{"formula": "Ag3Cu3La4Pt2", "sg": "No. 42", "xc": "WC", "electronic density of states near the Fermi level (within about 0.4 eV) [states/eV per atom]": 0.643}
{"formula": "NbNi4Ge2", "sg": "P42/mnm", "xc": "r2SCAN", "ħω_p [eV]": 2.68, "root-mean-square Fermi velocity [×10⁵ m/s]": 2.17, "ρ0 × λ [×10⁻¹⁶ Ω m²]": 15.9, "smallest intraband plasma frequency [eV]": 2.44, "highest plasma frequency ωp in any direction [eV]": 3.11, "product of bulk resistivity and mean free path (ρ0λ) along the optimal axis [×10⁻¹⁶ Ω m²]": 11.5}
{"formula": "IrCuAl2", "sg": "P-6m2", "case": "on the lattice of NiCuAl2", "xc": "vdW-DF2", "computed band gap [eV]": 0.00}
{"formula": "Bi2Cs2RbTl", "sg": "No. 72", "xc": "r2SCAN+rVV10 shifted to the HSE06 gap", "long-wavelength index of refraction": 3.28, "clamped-ion dielectric permittivity ε(∞)": 10.7, "refractive index at 589 nm": 3.81, "optical birefringence (λ → ∞)": 0.269, "birefringence at a wavelength of 589 nm": 1.915, "threshold energy for direct absorption of 1 per micrometer [eV]": 0.74}
{"formula": "Ba2O6ScTa", "sg": "No. 123", "xc": "mBJ", "computed band gap [eV]": 2.26, "observed": "Ba2O6ScTa (Fm-3m): band gap 4.66 eV (powder, diffuse reflectance)"}
{"formula": "BaIn3", "sg": "No. 63", "xc": "r2SCAN", "abs. cross section per particle volume (small sphere in water, 400–700 nm) [μm²/μm³]": 12, "abs. cross section per particle volume (small sphere in water, 700–1350 nm) [μm²/μm³]": 4.5}
{"formula": "LaLuCu2O6", "sg": "R32", "xc": "BEEF-vdW", "computed band gap [eV]": 0.00}
{"formula": "WZ gallium monoarsenide", "case": "at a temperature of 300 K", "xc": "r2SCAN", "lattice thermal conductivity κL [W/m·K]": 38, "kL (no isotope scattering) [W/m·K]": 39, "κ_lat (grain size 100 nm) [W/m·K]": 15, "thermal diffusivity of the lattice [mm²/s]": 22, "constant-volume volumetric heat capacity ρc_v [MJ/(m³ K)]": 1.69, "Cv-weighted anharmonic phonon linewidth as % of frequency": 0.48, "observed": "GaAs (zincblende, F-43m): thermal conductivity 0.44 W/(cm K) (300 K)"}
{"formula": "Mn6ScSn6", "sg": "No. 191", "xc": "r2SCAN", "formation energy from the elements [eV per atom]": -0.15}
{"formula": "CaO4Sn2", "sg": "No. 74", "xc": "r2SCAN", "magnetic moment [Bohr magnetons per atom]": 0.00}
{"formula": "Au2BaTe4Ti", "sg": "No. 23", "xc": "r2SCAN", "crystallographic density Dx [g/cm^3]": 6.655, "average nearest-neighbor distance [angstrom]": 2.753, "unit-cell parameter a [angstrom]": 6.918, "unit-cell parameter b [angstrom]": 8.742, "c [angstrom]": 8.990, "average of the 4 shortest interatomic distances from the Ti site [angstrom]": 2.642}
{"formula": "Pt2Sb", "sg": "C2/m", "xc": "r2SCAN", "partial DOS of Pt 5d states at EF per eV and Pt atom": 0.40, "partial DOS of Sb 5s states at EF per eV and Sb atom": 0.11, "partial DOS of Sb 5p states at EF per eV and Sb atom": 0.33}
{"formula": "Au2CoLa5N", "sg": "No. 36", "xc": "r2SCAN", "ρλ along the worst axis [×10⁻¹⁶ Ω m²]": 62.2}
{"formula": "Na5TlO4", "sg": "Pbca", "xc": "r2SCAN", "volume per atom [Å³ per atom]": 15.4}
{"formula": "ScMnInBi3", "sg": "P63mc", "xc": "r2SCAN+rVV10", "crystallographic density Dx [g/cm^3]": 8.58, "E_hull (compound itself excluded from the hull) [meV/atom]": 110, "cohesive energy Ec [eV per atom]": 3.20, "density of states at the Fermi energy [per eV per atom]": 0.39}
{"formula": "orthorhombic copper(II) tantalate", "case": "at a temperature of 300 K", "xc": "r2SCAN", "phonon frequency below which 50% of the heat is carried for a grain size of 100 nm [cm^-1]": 79, "phonon frequency below which 90% of the heat is carried for a grain size of 100 nm [cm^-1]": 166}
{"formula": "CeCoSb2", "sg": "No. 129", "case": "(101) surface plane, 7.8 Å thick film", "xc": "LDA", "electronic density of states near the Fermi level (within about 0.2 eV) [states/eV per atom]": 1.781, "spin polarization P close to the Fermi level [%]": 22.34, "maximum atom-resolved spin moment [Bohr magnetons]": 0.702}
{"formula": "B2BaGeSe6", "sg": "No. 1", "xc": "r2SCAN", "remark": "signs depend on the cell's orientation", "piezoelectric modulus e11 [C/m2]": 0.13, "piezoelectric modulus e12 [C/m2]": -0.08, "piezoelectric modulus e13 [C/m2]": 0.12, "piezoelectric modulus e14 [C/m2]": 0.08, "piezoelectric modulus e15 [C/m2]": 0.08, "piezoelectric modulus e16 [C/m2]": 0.26}
{"formula": "V2O5 (divanadium pentoxide)", "sg": "No. 62", "case": "fluorine replacing oxygen, 4c site at fractional coordinates (0.29, 0.25, 0.88), chemical potentials from the compound's predicted decomposition products", "xc": "r2SCAN+rVV10 with HSE06 band edges", "energy of formation for net charge +1 with the electron chemical potential at the VBM [eV]": -2.03, "energy of formation for net charge 0 with the electron chemical potential at the VBM [eV]": 0.55}
{"formula": "Al3As2BN2", "sg": "No. 156", "case": "fixed Al3BN2P2 cell", "xc": "rMS-RPBEl", "electronic density of states near the Fermi level (within about 0.2 eV) [states/eV per atom]": 0.124}
{"formula": "Ba3CaSn2", "sg": "No. 72", "case": "at a temperature of 300 K", "xc": "r2SCAN", "lattice thermal conductivity κL [W/m·K]": 0.96, "kL (no isotope scattering) [W/m·K]": 0.97, "κ_lat (grain size 100 nm) [W/m·K]": 0.72, "thermal diffusivity of the lattice [mm²/s]": 1.0, "constant-volume volumetric heat capacity ρc_v [MJ/(m³ K)]": 0.95, "Cv-weighted anharmonic phonon linewidth as % of frequency": 2.7}
{"formula": "Zr3Ti2Fe2Pd4Sn5", "sg": "P42/nmc", "case": "(102) surface", "xc": "r2SCAN", "surface energy [J/m²]": 1.73}
{"formula": "Al4GaZn4", "sg": "No. 139", "xc": "r2SCAN", "shear elastic modulus [GPa]": 20.1, "elastic modulus (E) [GPa]": 55.9, "Poisson's ratio": 0.39, "crystallographic density Dx [g/cm^3]": 5.23, "modulus of hydrostatic compression [GPa]": 85.1, "universal anisotropy factor AU": 0.61}
{"formula": "ε-iron monosilicide", "case": "Co at infinite dilution", "xc": "r2SCAN", "remark": "it replaces Fe; with a chemical potential of -0.26 eV for the replaced atom", "enthalpy of solution from the pure element [eV]": -0.66}